Lattice constant c, by material and method

scheelite-type KTcO4 (I41/a): lab: 12.91 Å; 12.867 Å (scheelite) | calculated: PBEsol 12.59 Å; r2SCAN 12.58 Å; PBE 13.1 Å
LaOs2 (P63/mmc): lab: 9.083 Å (MgZn2 type (C14)) | calculated: LDA 9.106 Å; rev-vdW-DF2 9.231 Å; r2SCAN 9.321 Å; SCAN 9.246 Å; PBE0 9.413 Å; PBE+D3 9.175 Å; PBE 9.281 Å; HSE06 9.372 Å
HfNI (R-3m): lab: 31.329 Å (single crystal, single-crystal X-ray diffraction) | calculated: r2SCAN+D3(BJ) 31.48 Å; PBE+D3(BJ) 31.2 Å
ErNi2Al3 (P6/mmm): lab: 4.049 Å (HoNi2.6Ga2.4 type) | calculated: PBE 4.058 Å
ThOTe (P4/nmm): lab: 7.549 Å (PbFCl type); 7.56 Å (PbFCl type, X-ray diffraction) | calculated: SCAN 7.646 Å; LDA 7.433 Å; vdW-DF-cx 7.515 Å; PBE 7.715 Å; AM05 7.513 Å; PBEsol 7.501 Å; r2SCAN+rVV10 7.642 Å; revTPSS 7.54 Å
HfRhSn (P-62m): lab: 3.577 Å (Fe2P type) | calculated: r2SCAN 4.229 Å
U3Si2C2 (I4/mmm): lab: 18.882 Å (single crystal, X-ray diffraction) | calculated: PBEsol 16.52 Å
DyMn4Al8 (I4/mmm): lab: 5.099 Å (diffraction) | calculated: PBE 5.028 Å